- MgTa2Ir2 in #127: DFT-r2SCAN main component Vzz of the EFG tensor at Mg 0.75 ×10²¹ V/m², (Vxx − Vyy)/Vzz at the Mg site 0.00, abs(CQ) for Mg 3.60 MHz, frequency of the uppermost Mg NQR line 1.08 MHz, main component Vzz of the EFG tensor at Ta 27.4 ×10²¹ V/m², (Vxx − Vyy)/Vzz at the Ta site 0.22
- AgTeO2(NO3) in Pbcn: DFT-r2SCAN K/G 3.43, longitudinal sound velocity vL 3.69 km s⁻¹, transverse sound velocity 1.69 km s⁻¹, vm 1.91 km s⁻¹, Debye temperature (ΘD) 241 K, glass limit of κ_lat 0.71 W/m-K
- Li5RuO4 in #12: DFT-PBEsol magnetization M 0.30 μ_B/atom
- CoCrCl6 in #148: AM05 (remark: doubtful: the run may have ended in a false, metastable or unconverged electronic or spin state) magnetization M 0.23 μ_B/atom
- TaVW4(110) surface in #123, 8.9 Å thick film: r2SCAN+SOC workfunction 4.80 eV
- C3H16Cd2N2O14S3 in #2: r2SCAN with spin–orbit coupling valence-band spin splitting 0.00 meV, valence-band spin-splitting strength αv 0.00 eV Å, magnitude of the conduction-band spin splitting 0.00 meV, CB spin-splitting coefficient α 0.00 eV Å
- Cd2InBiO6 in #146: QSGW theoretical bandgap 2.03 eV
- ordered Cd0.5Zn0.5As2 in #76, temperature: 900, bands: hse06, carriers: holes, doping: 19: AMSET without the carriers' screening of phonons (r2SCAN's bands fitted to HSE06's, with spin-orbit coupling) Seebeck coefficient calculated with AMSET at 900 K and a hole concentration of 10¹⁹ cm⁻³ 475 μV/K
- Mg5(BO3)3F in Pnma, N on O's site, site 8d at 0.05 0.55 0.74, in the growth that favours it most: r2SCAN with HSE06 band edges defect formation energy E^f for a mid-gap Fermi level 2.14 eV
- WMo2TaSe8 in #156: HSE06+D3(BJ) theoretical bandgap 0.00 eV
- Nb16Be24Si8Br in #1, nonmagnetic calculation: DFT-r2SCAN V/N 12.4 Å³/atom
- MgTa2Ir3Sb3 in #9, C_Sb defect, Wyck. 4a, frac. coords. 0.25 0.25 0.26: r2SCAN with HSE06 band edges number of unpaired electrons per defect of charge 0 1, number of unpaired electrons per defect of charge -1 0.00
- wolframite InTaO4, electrons in the conduction band: r2SCAN with spin–orbit coupling S (300 K, doping 1e+18 cm⁻³) -582 μV/K, S (300 K, doping 1e+19 cm⁻³) -385 μV/K, S (300 K, doping 1e+20 cm⁻³) -196 μV/K, S (300 K, doping 1e+21 cm⁻³) -71 μV/K
- Lu(SeO3)F in #14: r2SCAN+U ΔSCF, scaled to measurement estimated lowest 4f→5d absorption energy of Ce³⁺ 3.89 eV
- Hf4C3 in #166: DFT-HSE06 density of states within about 0.2 eV of the Fermi energy 0.335 states/eV per atom
- ordered Sn0.5Ge0.5S in #26: r2SCAN+rVV10 K/G 1.37, longitudinal sound velocity vL 3.72 km s⁻¹, transverse sound velocity 2.26 km s⁻¹, vm 2.50 km s⁻¹, Debye temperature (ΘD) 263 K, glass limit of κ_lat 0.57 W/m-K
- CaLaAgSn in F-43m: DFT-r2SCAN imaginary part of the interband dielectric function at 0.5 eV 28, imaginary part of the interband dielectric function at 0.75 eV 16, imaginary part of the interband dielectric function at 1 eV 14, imaginary part of the interband dielectric function at 1.25 eV 19, imaginary part of the interband dielectric function at 1.5 eV 20, imaginary part of the interband dielectric function at 2 eV 18
- ordered Ge0.5Si0.5F3 in #69: r2SCAN+rVV10 V/N 15.5 Å³/atom
- BaSF in C2/m: DFT (LDA) V/N 21.3 Å³/atom [experimental value: volume 22.68 Å³/atom (293 K, diffraction)]
- Ba5Ag6C32 in #164: r2SCAN+rVV10 magnetization M 0.00 μ_B/atom
- KAsSe2 in #9: r2SCAN+rVV10 K/G 1.59, longitudinal sound velocity vL 2.70 km s⁻¹, transverse sound velocity 1.58 km s⁻¹, vm 1.75 km s⁻¹, Debye temperature (ΘD) 167 K, glass limit of κ_lat 0.34 W/m-K
- TiVZn4 in P4/mmm: DFT-PBEsol ρ(300 K) 15.8 uOhm cm
- YbZn2P2 in #164: DFT-PBEsol V/N 17.8 Å³/atom [experimental value: volume 19.02 Å³/atom (diffraction)]
- Zr6RuAl2 in #189: r2SCAN, with independent particles film extinction coefficient at 365 nm 2.81, index of refraction of the film at 365 nm 2.53
- Zr3Ni4Bi2Sb2 in #121: r2SCAN with spin–orbit coupling (remark: The undoped crystal's own electrons and holes change the coefficient by 10 μV/K or more up to 10¹⁸ per cm³ at 600 K and up to 10¹⁹ at 900 K, and the second set's often at heavier doping and lower temperature too. Those values, of which some even have their sign reversed, hang on the gap, and on giving electrons and holes the same relaxation time. HSE06 gives these bands a gap of 0.59 eV) thermopower S (undoped, a direction, 300 K) 408 μV/K, thermopower S (undoped, a direction, 600 K) 189 μV/K, thermopower S (undoped, a direction, 900 K) 51 μV/K, intrinsic Seebeck coefficient along the c axis at room temperature -1095 μV/K, intrinsic Seebeck coefficient along the c axis at 600 K -646 μV/K, intrinsic Seebeck coefficient along the c axis at 900 K -446 μV/K
- FeRhAl2 in #123: DFT-r2SCAN (remark: without LO-TO splitting) ω_max(Γ) 385 1/cm
- Ni2GaAl2 in #164: DFT-r2SCAN V/N 13.6 Å³/atom
- RbNpS2 in #194: DFT-HSE06 theoretical bandgap 1.37 eV
- Ba2CaBiO6 in R-3: DFT-r2SCAN plasma energy ħω_p 1.24 eV, root mean square (RMS) electron velocity on the Fermi surface 1.25 ×10⁵ m/s, figure of merit ρ0λ 43.3 ×10⁻¹⁶ Ω m², ħω_p,min 1.11 eV, max. plasma freq. 1.47 eV, ρλ product along the best axis 31.1 ×10⁻¹⁶ Ω m²
- Ca3Co2Si4O14 in #8: r2SCAN+U separation of the two highest valence bands in the VBM spin channel 0.01 eV
- BiPt3O6 in Cmmm: DFT-r2SCAN shortest Pt–O bond length 2.00 Å, shortest Bi–O bond length 2.39 Å
- C4O2Se4 in #14, under biaxial strain of +1.5% in the (010) plane: HSE06+D3 theoretical bandgap 3.53 eV